We ran r²SCAN on Cu4Sc3Si2 (P-62m) and found that its resistivity–mean free path product along the worst axis is 20.5 ×10⁻¹⁶ Ω m².
We ran r²SCAN+rVV10 on C32H30Ag2N4O8 (P-1) and found that its electron m* at 2° relative to the c axis is 0.76 m_0, its electron effective mass m_e* at 10° from a is 4.5 m_0 and its effective mass of electrons (9° from the normal to the a–c plane) is 12 m_0.
We ran r²SCAN+rVV10 on AlBa2Te5Y (Cmc2_1) and found that its mean atomic volume is 35.5 A^3/atom.
When V6WRu (Amm2) is calculated with r²SCAN, the DOS at the Fermi level is 1.01 per eV per atom.
We ran r²SCAN on Zn3FeCr8S16 (R3m) and found that its N_V (300 K) is 2.1e+20 cm^-3, its VB1–VB2 splitting in the spin channel of the VBM is 0.70 eV and its magnitude of the VBM offset between spin channels is 0.64 eV.
When SmB3O6 (C2/c) (at 600 K) is calculated with r²SCAN, the 100 × F_cubic/F_harmonic at classical thermal displacements is 18, the % of heat-carrying phonon scattering from 4ph processes is 19 and the percentage of lattice thermal conductivity from wave-like tunnelling is 24.
When Ge_Cu in 2H-CuO2Y (P6_3/mmc) (1 of 8 replaced) is calculated with r²SCAN, the total magnetic moment per cell is 1 Bohr magnetons and the maximum site-projected spin moment is 0.123 Bohr magnetons.
We ran r²SCAN+rVV10 on Se8TaZr3 (R-3m) and found that its mean Bader charge on zirconium atoms is 1.98 e, its mean Bader charge on tantalum atoms is 1.87 e and its mean Bader charge on selenium atoms is -0.98 e.
When Ir2Ni3Rh3 (C2/m) is calculated with r²SCAN, the enthalpy of formation is 0.03 eV per atom.
We ran r²SCAN+U on CaO2V(01-15) (R-3m) (terminated by a half-occupied layer of O, with a half-occupied layer of V, a half-occupied layer of O and Ca beneath) and found that its depth of empty surface states below the conduction band minimum is 1.19 eV and its half the trace of the surface stress tensor (tensile positive) is 0.0 N/m.
We ran BEEF-vdW on GeNi6Si2 (P-6) and found that its mean atomic volume is 11.5 A^3/atom.
As measured, Al2Se3 (Cc) has a band gap of 3.1 eV. We ran HSE on aluminum selenide (Al2Se3) (Cc) and found that its calculated smallest valence-to-conduction band separation at the same k-point is 2.97 eV and its calculated SOC-corrected band gap is 2.94 eV.
When the (001) facet of potassium hexabromoosmate (K2OsBr6) (C2/m) (film thickness 5.9 Å) is calculated with HSE, the calculated band gap is 1.45 eV.
We ran r²SCAN+U on Cu3Mn2F12·12H2O (P-1) and found that its stiffness coefficient c11 is 79.7 GPa, its stiffness coefficient c12 is 31.5 GPa, its stiffness coefficient c13 is 23.7 GPa, its stiffness coefficient c22 is 54.3 GPa, its stiffness coefficient c23 is 22.3 GPa and its stiffness coefficient c33 is 53.7 GPa.
When As3BaSr3 (P2_13) is calculated with r²SCAN+rVV10, the enthalpy of formation is -1.31 eV per atom.
When palladium disulfide (PdS2) (C2/m) is calculated with r²SCAN with spin–orbit coupling (remark: The undoped crystal's own electrons and holes change the coefficient by 10 μV/K or more up to 10¹⁹ per cm³ at 300 K, up to 10²⁰ at 600 K and up to 10²⁰ at 900 K, and the second set's often at heavier doping and lower temperature too. Those values, of which some even have their sign reversed, hang on the gap, and on giving electrons and holes the same relaxation time. r2SCAN usually makes a gap too narrow. HSE06 gives these bands a gap of 0.84 eV), the thermoelectric power of the undoped crystal at room temperature with density-of-states scattering is -181 μV/K, the thermoelectric power of the undoped crystal at 600 K with density-of-states scattering is -60 μV/K and the thermoelectric power of the undoped crystal at 900 K with density-of-states scattering is -26 μV/K.